NiCsI₃ (P6₃/mmc); r2SCAN+U+rVV10; vibrational contribution to the free energy at 50 K 13 meV per atom; vibrational contribution to the free energy at 100 K 2 meV per atom; vibrational contribution to the free energy at 200 K -34 meV per atom; vibrational contribution to the free energy at 298 K -82 meV per atom; vibrational contribution to the free energy at 600 K -275 meV per atom; vibrational contribution to the free energy at 1000 K -590 meV per atom
L12 Ni₃Pt, +3.6% shear strain between [110] and [001]; PBEsol; reflectivity R(λ = 589 nm) 70.91 %; refractive index at 589 nm 2.411; optical extinction coefficient at a wavelength of 589 nm 4.638; refractive index at 193 nm 1.399; optical extinction coefficient at a wavelength of 193 nm 1.736
Ni₃Pd₃Co₄ (P3m1); SCAN+rVV10 (remark: doubtful: it includes the strain energy of another functional's geometry); ΔEf 0.1 eV/atom
omega-Hf; PBEsol+SOC; rms Fermi velocity 0.40 ×10⁶ m/s; ω_log 11 meV; coupling-weighted RMS phonon energy 12 meV; EPC constant λ × second moment of the phonon energy ⟨ω²⟩ 65 meV²; λ-weighted median phonon energy 11 meV; phonon cutoff energy 20 meV
PdAu6In (Amm2); r2SCAN; electric field gradient Vzz at Pd 4.20 ×10²¹ V/m²; Pd quadrupolar coupling constant CQ (absolute value) 67.1 MHz; highest pure quadrupole resonance frequency of palladium 20.1 MHz; electric field gradient Vzz at In -4.02 ×10²¹ V/m²; EFG asymmetry parameter η at the In site 0.24
Sn₂Rh₄Ni₂B (I4/mmm); r2SCAN; average volume of nickel atoms by Bader partitioning 11.4 Å3; average volume of rhodium atoms by Bader partitioning 15.8 Å3; average volume of tin atoms by Bader partitioning 15.2 Å3; average volume of boron atoms by Bader partitioning 6.0 Å3
Cu₃P₂O₈ (R3); r2SCAN; elastic constant C11 109 GPa; elastic constant C12 49.3 GPa; elastic constant C13 40.4 GPa; elastic constant C33 99.0 GPa; elastic constant C44 40.0 GPa; elastic constant C14 -5.8 GPa
(011̄5) InPd₄Mn₂Sb surface (R3̄m); r2SCAN; surface energy σ 1.1 J/m²
wurtzite InP (P6₃mc), In-on-P antisite defect; r2SCAN+rVV10 with HSE06 band edges; unpaired electron number in the q = +2 state 0.00; unpaired electron number in the q = +1 state 1; unpaired electron number in the q = 0 state 0.00; unpaired electron number in the q = -1 state 1; unpaired electron number in the q = -2 state 0.00
Mn5Si3-type Zr₅Si₃ (P6₃/mcm); r2SCAN+rVV10; ΔEf -0.9 eV/atom; vs experiment: formation enthalpy = -146.7 kcal/mol (298 K)
MnMg₂BiO₆ (Cmcm); r2SCAN+U (remark: has imaginary modes; without LO-TO splitting); maximum zone-center phonon frequency (no LO-TO splitting) 911 cm^-1
MnMg₄Se₅ (I4̄); r2SCAN+rVV10 and HSE06 (remark: signs depend on the cell's orientation); piezoelectric matrix element e14 (stress-charge form) 0.18 C m⁻²; piezoelectric matrix element e15 (stress-charge form) 0.13 C m⁻²; piezoelectric matrix element e31 (stress-charge form) 0.13 C m⁻²; piezoelectric matrix element e36 (stress-charge form) 0.18 C m⁻²
SbS₂ (C2/m); HSE06+SOC; electrical conductivity per relaxation time σ/τ of the undoped material at 900 K 0.00035 ×10¹⁸ per Ω m s
AuGeS (Pca2₁); r2SCAN; Au 5d partial density of states at the Fermi level per eV per Au atom 0.18; Ge 4s partial density of states at the Fermi level per eV per Ge atom 0.12; Ge 4p partial density of states at the Fermi level per eV per Ge atom 0.22; S 3p partial density of states at the Fermi level per eV per S atom 0.28
SrRuTeO6 (P-31c); N12; ΔEf -1.5 eV/atom
Al₂InP₃ (Cc); r2SCAN (remark: signs depend on the cell's orientation); d31 -0.1 pC/N; d32 0.0 pC/N; d33 0.2 pC/N; d35 0.0 pC/N
InCo₂Sc (P4/mmm), neutral In vacancy, 32-atom cell; r2SCAN+SOC; DOS within ~0.4 eV of EF 0.704 states/eV per atom
ordered Ge₀.₇₅Si₀.₂₅O₂ (P3₂21), P-on-Si substitution, in the growth that favours it most; r2SCAN with HSE06 band edges (remark: further charges may be stable); energy of defect formation with the Fermi level at the gap centre -0.84 eV
monoclinic AgCNS, +3% uniaxial strain along [100], other dimensions held; GW (G0W0 from r2SCAN); theoretical electronic band gap 3.9 eV; vs experiment: AgCNS (C2/c): band gap = 3.4 eV (powder, nanostructure, diffuse reflectance)
Ta₂NbGe₂Si₄ (C222); MACE-MPA-0 (machine-learned potential); bulk modulus K 220 GPa
Al₂Rh₄MnCr (P4/mmm); r2SCAN; shear modulus μ 101 GPa; Young's modulus 260 GPa; negative ratio of transverse to axial strain 0.29; ρ 8.77 g/cm3; bulk modulus 202 GPa; A^U 0.39
GaCrWO6 (P42nm); r2SCAN+U shifted to the HSE06 gap; long-wavelength limit of the optical refractive index n∞ 2.29; ε∞ 5.25; refractive index at 589 nm 2.39; birefringence in the long-wavelength limit 0.112; Δn at 589 nm 0.114; reciprocal dispersive power 17
AuCo₂Sc₄ (R3̄m); r2SCAN; theoretical electronic band gap Eg with SOC included 0.00 eV
La12Co6Al (Im-3); r2SCAN; Co quadrupolar coupling constant CQ (absolute value) 33.1 MHz; highest pure quadrupole resonance frequency of cobalt 7.10 MHz; electric field gradient Vzz at Al 0.02 ×10²¹ V/m²
Li10B14O25Cl2 (F23); r2SCAN; energy separation between the two highest valence bands 0.00 eV
HgPSeS₂ (C2/m), on the lattice of ZnPSeS2; HSE06+D3; minimum optical phonon frequency ω_min at the Γ point (imaginary modes negative) -28.55 cm^-1
ScGeBiTe₄, two-dimensional structure, +1.5% biaxial strain in its plane; GLLB-SC; harmonic mean of the directional hole effective masses 0.601 m0
LaIr5Si2 (Immm); r2SCAN; electric field gradient Vzz at La 3.76 ×10²¹ V/m²; EFG asymmetry parameter η at the La site 0.42; La quadrupolar coupling constant CQ (absolute value) 18.7 MHz; highest pure quadrupole resonance frequency of lanthanum 3.94 MHz; electric field gradient Vzz at Si 3.55 ×10²¹ V/m²
(101̄) W₂BaLi₂O₈ surface (C2/c); r2SCAN; surface energy σ 0.4 J/m²
La₂MgTe₄ (R3̄m); rev-vdW-DF2; bulk modulus K 26 GPa
Np₃LiCs₄O₁₂ (I4/mmm); r2SCAN+U; cell volume per atom 17 Å³/atom
ordered Hf₀.₀₆₂₅Ti₀.₉₃₇₅S₂ (R3̄m); r2SCANh; ρ 3.34 g/cm3; ΔE vs. competing phases 22 meV per atom